When K2PH2 [Imm2] is calculated with an optimally tuned hybrid, the computed energy band gap is 2.96 eV.
In experiments on Li4PbO4 (orthorhombic, Cmcm), the density is 4.98 g/cm³. When lithium orthoplumbate [P-43m] is calculated with r²SCAN, the crystallographic density Dx is 5.17 g cm⁻³, the formation energy ΔEcp relative to the most competing phases is 43 meV/atom and the E_coh is 3.98 eV/atom.
We ran PBE on AuCu3-type ScIn3 [Pm-3m] and found that its polycrystalline Poisson's ratio ν (Hill average) is 0.332, its polycrystalline longitudinal sound velocity is 3.492 km/s, its transverse elastic wave velocity in the polycrystal is 1.750 km/s and its elastic-constant Debye temperature TD is 204.1 K.
As measured, CuInS2 (I-42d) has a surface ionisation energy of 5.05 eV. When chalcopyrite copper indium sulfide (110) [I-42d] (film 3.9 angstroms in thickness) is calculated with PBE, the surface ionization potential is 5.39 eV.
When ordered Cs1.5Na1.5Se2Cl [P-62m] is calculated with r²SCAN, the mean atomic volume is 34.4 Å^3/atom.
Experimentally, Nb3O7Cl (Pnma) has a volume of 14.79 Å³/atom (293 K, diffraction). We ran r²SCAN on Nb3O7Cl [Pnma] and found that its mean atomic volume is 14.9 Å^3/atom.
When BaPbF4 [P4/mmm] is calculated with PET-OMAD-S (machine-learned potential), the bulk elastic modulus is 63 GPa.
We ran r2SCAN+rVV10 on Fe2OSe [P4/mmm] and found that its formation energy per atom is -0.79 eV/atom.